Calculated properties

crystal & space group & case & theory & result & lab value \\
\hline
tetragonal Sc6Co2NiPt3 & I4mm, tetragonal & - & PET-OMat-S (machine-learned potential) & incompressibility 120 GPa & - \\
Ti2In2C & R-3m & - & r²SCAN & mean atomic volume 17.1 Å³ per atom & - \\
Fe5Ru & C2/m & - & PBEsol & longitudinal sound speed in the polycrystalline material 6.228 km s⁻¹; transverse acoustic velocity v_T in polycrystalline form 3.344 km s⁻¹; Debye temperature from elastic constants 492.4 K & - \\
tetragonal Ti3TaFe2 & P4/mmm, tetragonal & - & r²SCAN & Ti 3d electron count per atom (filled states) 2.9; normalized first moment of the occupied Ti 3d projected density of states about E_F -1.96 eV; Ta 5d electron count per atom (filled states) 4.2; normalized first moment of the occupied Ta 5d projected density of states about E_F -1.79 eV; Fe 3d electron count per atom (filled states) 7.0; normalized first moment of the occupied Fe 3d projected density of states about E_F -1.89 eV & - \\
cubic MgPtCu4 & F-43m, cubic & - & r²SCAN & CIELAB lightness 83; color coordinate a* -1; CIELAB yellow-blue coordinate b* 0.00; C* value in CIELAB color space 1 & - \\
tetragonal Sc3C4 & P4/mnc, tetragonal & - & r²SCAN & incompressibility 143 GPa & bulk modulus 144 GPa \\
MoSi2N4/Mo0.75W0.25Te2 bilayer & - & - & HSE06 with r2SCAN's spin-orbit shift & calculated bandgap of Mo0.75W0.25Te2 1.33 eV; calculated bandgap of MoSi2N4 2.40 eV & - \\
tetragonal Na2ZnGe2Se6 & I4/mcm, tetragonal & - & B3LYP & enthalpy of formation -0.74 eV/atom & - \\
orthorhombic HgCd2Te2Se & Cmc21, orthorhombic & F on the Te site (F_{Te}), in the growth that favours it most & r2SCAN+rVV10 with HSE06 band edges & formation energy for E_F in the middle of the band gap 1.19 eV & - \\
tetragonal Cs2SnCl3Br(100) surface & I4mm, tetragonal & 11.0 Å film & PBEsol & calculated band gap 2.23 eV & - \\
tetragonal Hf3Zn2In & P4/mmm, tetragonal & -0.5% uniaxial strain along [001] & PBEsol & mean atomic volume 18.4 Å³ per atom & - \\
rhombohedral K3TlCe3S8 & R-3m, rhombohedral & - & r2SCAN+rVV10 & largest magnetic moment from the spin density integrated over an atomic sphere 0.66 μB & - \\
SrCa3O4 & Pm-3m & interstitial H, in the growth that favours it most & r2SCAN with HSE06 band edges & formation energy for E_F in the middle of the band gap 1.54 eV & - \\
SrGaGe & P63/mmc & (0001) surface, ending in half a plane of Sr over Ge & r²SCAN & mean of the two principal surface stresses (tension positive) 0.1 N/m & - \\
rhombohedral SrMg2Au2Ga2 & R-3m, rhombohedral & - & r²SCAN & second-order elastic constant C11 135 GPa; second-order elastic constant C12 49.8 GPa; second-order elastic constant C13 40.2 GPa; second-order elastic constant C33 67.6 GPa; second-order elastic constant C44 25.4 GPa; second-order elastic constant C14 -2.2 GPa & - \\
monoclinic calcium thiocyanate & C2/c, monoclinic & N vacancy (V_{N}) & HSE06 & transition level ε(+/0) measured from the VBM 2.14 eV; transition level ε(+/0) measured down from the CBM 2.46 eV; transition level ε(0/2−) measured from the VBM 3.17 eV; transition level ε(0/2−) measured down from the CBM 1.43 eV; transition level ε(2−/3−) measured from the VBM 4.23 eV; transition level ε(2−/3−) measured down from the CBM 0.37 eV & - \\
Sc8PTe3S3 & R-3m & - & r²SCAN & average net Bader charge per Sc atom 1.49 e; average net Bader charge per P atom -2.06 e; average net Bader charge per Te atom -1.43 e; average net Bader charge per S atom -1.86 e & - \\
Cu11In9 & P2/m & - & PBEsol & D(E) averaged from about 0.4 eV below to about 0.4 eV above E_F 0.254 states/eV per atom & - \\
orthorhombic Ti4In & Immm, orthorhombic & - & r²SCAN & mean atomic volume 18.3 Å³ per atom & - \\
cubic Rb2CaCdCl6 & Fm-3m, cubic & - & r2SCAN+rVV10 & m*_DOS (electrons) 0.43 m_0; effective density of states for electrons at T = 300 K 7.1e+18 cm⁻³; gap to the next-higher conduction band 1.23 eV; valence-band hole effective mass 2.3 m_0; valence band DOS mass 8.8 m_0; N_v at 300 K 6.6e+20 cm⁻³ & - \\
Sc2MgSn & P4/mmm & - & r²SCAN & shear modulus μ 44.4 GPa; Young's modulus (Y) 109 GPa; Poisson's ratio (μ) 0.23; density ρ 4.34 g/cm3; inverse volume compressibility 66.4 GPa; universal anisotropy 0.57 & - \\
monoclinic Mg3CuAu6 & P21/m, monoclinic & - & r²SCAN & NN Cu–Au separation 2.63 angstrom; NN Mg–Au separation 2.71 angstrom; minimum Au–Au interatomic distance 2.81 angstrom & - \\
V2FeB2 & Immm & - & r²SCAN & electronic density of states at the Fermi level N(E_F) 0.43 per eV per atom & - \\
YSc5P6 & C2/m & (010) surface, 5.6 Å film & PET-MAD-S 1.6 (machine-learned potential) & surface energy σ 1.80 J/m2 & - \\